Calculated properties

We ran r2SCAN+rVV10 on monoclinic BiN<sub>2</sub>F<sub>3</sub> (P2<sub>1</sub>/m, monoclinic) and found that its shear modulus is 6.8 GPa, its Young's modulus is 17.2 GPa, its Poisson ratio is 0.26, its density is 4.65 g/cm³, its hydrostatic bulk modulus is 9.3 GPa and its universal anisotropy index is 13.
We ran r2SCAN shifted to the HSE06 gap on hexagonal YScSi<sub>4</sub>CN<sub>6</sub> (P6<sub>3</sub>mc, hexagonal) and found that its refractive index at long wavelengths is 2.30, its electronic permittivity is 5.29, its refractive index at 589 nm is 2.38, its birefringence at long wavelengths is 0.038, its birefringence at 589 nm is 0.055 and its Abbe number is 20.
Experiment gives Ba2SmInSe5 (Cmc21) a volume of 29.67 Å³/atom (153 K, diffraction). We ran rVV10 on orthorhombic Ba<sub>2</sub>SmInSe<sub>5</sub> (Cmc2<sub>1</sub>, orthorhombic) and found that its volume is 31 Å³ per atom.
We ran Stillinger-Weber (force field) on rhombohedral Cd<sub>2</sub>Zn<sub>3</sub>S<sub>2</sub>Se<sub>3</sub> (R3m, rhombohedral) (under biaxial strain of +2% in the (11-20) plane, other dimensions fixed) and found that its lowest optical phonon at the zone centre (negative if imaginary) is 46.77 cm⁻¹.
We ran r²SCAN on a (11-20)-oriented hexagonal Cd<sub>2</sub>Ti<sub>3</sub>O<sub>8</sub> surface (P6<sub>3</sub>mc, hexagonal) and found that its surface energy is 0.9 J/m².
When orthorhombic AgCuIn<sub>4</sub> (Cccm, orthorhombic) is calculated with PBEsol, the density of states within about 0.4 eV of the Fermi level is 0.351 states/eV per atom.
We ran r2SCAN+rVV10 with HSE06 band edges on R32 Ni3S2(10-11) on I4/mmm Ca4P2O(001) (remark: this method failed a lab check: a barrier's change between two metals on one substrate) and found that its electron barrier is 1.31 eV and its hole barrier is 0.72 eV.
We ran r²SCAN on trigonal HgCd<sub>3</sub>Se<sub>3</sub>Te (P3m1, trigonal) and found that its lowest optical phonon at the zone centre (negative if imaginary) is 19.17 cm⁻¹.
When rhombohedral FeGaAl<sub>2</sub>O<sub>6</sub> (R3, rhombohedral) (temperature: 300, grain: 20) is calculated with r2SCAN+U (remark: without scattering by spins), the lattice thermal conductivity in its best direction at 300 K by the Boltzmann equation in r2SCAN+U is 16.43 W/(m K), the mean lattice thermal conductivity with one isotope of each element at 300 K by the Boltzmann equation in r2SCAN+U is 15.64 W/(m K), the lattice thermal conductivity along a at 300 K by the Boltzmann equation in r2SCAN+U is 15.13 W/(m K), the lattice thermal conductivity along b at 300 K by the Boltzmann equation in r2SCAN+U is 15.13 W/(m K) and the lattice thermal conductivity along c at 300 K by the Boltzmann equation in r2SCAN+U is 16.43 W/(m K).
When trigonal SnGe<sub>7</sub>Si<sub>4</sub> (P3m1, trigonal) is calculated with PBEsol, the lowest optical phonon at the zone centre (negative if imaginary) is 39.27 cm⁻¹.
When monoclinic CoSbP (P2<sub>1</sub>/c, monoclinic) is calculated with r2SCAN + spin-orbit coupling (remark: The undoped crystal's own electrons and holes change the coefficient by 10 μV/K or more up to 10¹⁸ per cm³ at 300 K, up to 10¹⁹ at 600 K and up to 10²⁰ at 900 K, and the second set's often at heavier doping and lower temperature too. Those values hang on the gap, and on giving electrons and holes the same relaxation time. r2SCAN usually makes a gap too narrow. HSE06 gives these bands a gap of 0.28 eV), the undoped Seebeck coefficient (300 K) is 189 μV/K, the undoped Seebeck coefficient (600 K) is 98 μV/K and the undoped Seebeck coefficient (900 K) is 60 μV/K.
We ran r2SCAN+D3(BJ) on Na2YScSe2S2 (P2/m) (remark: doubtful: it includes the strain energy of another functional's geometry) and found that its energy of mixing from Na2YScSe4 and Na2YScS4 in the P2/m structure is 4.665 meV/atom.
When tetragonal Ti<sub>2</sub>NiZn (P4mm, tetragonal) is calculated with r²SCAN, the unscreened plasma energy of free electrons is 4.05 eV, the least unscreened plasma energy over polarisations is 3.12 eV, the lowest plasmon is 14.85 eV, the sunlight absorbed by an opaque piece is 43 %, the daylight through a 10 nm film is 16 % and the width of hyperbolic range is 0.00 eV.
We ran r²SCAN on monoclinic Ca<sub>2</sub>ScTcO<sub>6</sub> (P2<sub>1</sub>/c, monoclinic) and found that its states at the Fermi level is 0.17 per eV per atom.
When orthorhombic BaSiN<sub>2</sub> (Cmce, orthorhombic) (T/K = 600) is calculated with r²SCAN, the median speed (heat carriers along the worst direction) is 1.8 km/s and the median lifetime (heat carriers along the worst direction) is 11 ps.
We ran r²SCAN on KBiP₂S₆ (P2₁) and found that its static dielectric constant is 14.
When a P-3m1 MgI<sub>2</sub>(0001)/Fm-3m SrO(100) junction is calculated with r2SCAN+rVV10, the work of separation is 0.252 J/m², the shortest distance across is 3.57 Å and the interface dipole is -0.147 eV.
We ran PBEsol+D3(BJ) on In-site Ge (GeIn) (site 1 of 2) in trigonal In<sub>2</sub>GaAlAs<sub>4</sub> (P3m1, trigonal) (sublattice concentration 1/8) (remark: doubtful: it includes the strain energy of another functional's geometry) and found that its substitution energy is 0.8 eV.
When LaScNi2Ge2 (P-3m1) is calculated with r²SCAN, the quadrupole coupling size (Sc) is 9.74 MHz, the highest NQR line (Sc) is 2.09 MHz, the field gradient Vzz (Ni) is 3.97 ×10²¹ V/m², the field gradient's asymmetry (Ni) is 0.00, the quadrupole coupling size (Ni) is 15.5 MHz and the highest NQR line (Ni) is 7.77 MHz.
We ran HSE06 + spin-orbit coupling on holes in monoclinic OsSbTe (P2<sub>1</sub>/c, monoclinic) and found that its Seebeck coefficient at 300 K (doping 1e+18 per cm³) is 582 μV/K, its Seebeck coefficient at 300 K (doping 1e+19 per cm³) is 385 μV/K, its Seebeck coefficient at 300 K (doping 1e+20 per cm³) is 203 μV/K and its Seebeck coefficient at 300 K (doping 1e+21 per cm³) is 89 μV/K.
When amorphous tantalum niobium barium oxide (Nb/(Ta+Nb+Ba) = 0.11, Ba/(Ta+Nb+Ba) = 0.09) is calculated with r2SCAN with HSE06's shift (remark: a learned potential made the glass), the calculated Tauc gap is 4.443 eV and the refractive index at 633 nm is 2.098.
When orthorhombic Dy<sub>7</sub>Ir<sub>2</sub>Te<sub>2</sub> (Imm2, orthorhombic) is calculated with r²SCAN, the density is 10.1 g/cm³.
We ran HSE06 on Sb2Te3 (R-3m) and found that its calculated layer band gap is 1.10 eV.
We ran r2SCAN+rVV10 on rhombohedral Cd<sub>3</sub>ZnGe<sub>2</sub>Te<sub>4</sub>Se<sub>2</sub> (R3m, rhombohedral) and found that its density is 5.81 g/cm³ and its cohesive energy is 2.83 eV/atom.
When RhAgPtNiAl4 (Pmmm) is calculated with rMS-RPBEl, the density of states within about 0.2 eV of the Fermi level is 0.373 states/eV per atom.
When rhombohedral ordered LuTe<sub>0.5</sub>S<sub>0.5</sub> (R3m, rhombohedral) (same cell size and shape as Sc<sub>2</sub>TeS) is calculated with r²SCAN (remark: without LO-TO splitting), the highest zone-center phonon is 347 cm⁻¹.
When the (110) surface of HgBeS2 (Pna21) (ending in BeS over BeS, from the bulk band edges) is calculated with r²SCAN, the surface electron affinity is 4.3 eV.
When orthorhombic MoCoB (Pnma, orthorhombic) is calculated with PBEsol, the shear modulus is 193 GPa and the Young's modulus is 486 GPa.
We ran r2SCAN+rVV10 on TiS3 (P21/m) and found that its elastic constant (C11) is 115 GPa, its elastic constant (C12) is 22.0 GPa, its elastic constant (C13) is 9.6 GPa, its elastic constant (C22) is 176 GPa, its elastic constant (C23) is 16.8 GPa and its elastic constant (C33) is 57.3 GPa.
When orthorhombic La<sub>4</sub>AuGaO (Cmcm, orthorhombic) is calculated with r²SCAN, the electrons per atom (filled shells, Ga 4s) is 1.2, the band centre from the Fermi level (filled shells, Ga 4s) is -5.76 eV, the electrons per atom (filled shells, Ga 4p) is 2.3, the band centre from the Fermi level (filled shells, Ga 4p) is -1.15 eV, the electrons per atom (filled shells, O 2p) is 4.7 and the band centre from the Fermi level (filled shells, O 2p) is -5.20 eV.
We ran r²SCAN on Ti2NbIr (P42/mmc) and found that its plasma frequency is 4.01 eV, its rms Fermi velocity is 3.74 ×10⁵ m/s, its resistivity times mean free path is 12.0 ×10⁻¹⁶ Ω m², its lowest plasma frequency is 3.61 eV, its highest plasma frequency is 4.20 eV and its resistivity times mean free path along best axis is 11.1 ×10⁻¹⁶ Ω m².
We ran HSE06 on tetragonal BeCdSi<sub>2</sub>As<sub>4</sub> (I-4, tetragonal) (uniaxial strain ε = -2.25% along [001]) (remark: without LO-TO splitting) and found that its highest zone-center phonon is 480 cm⁻¹.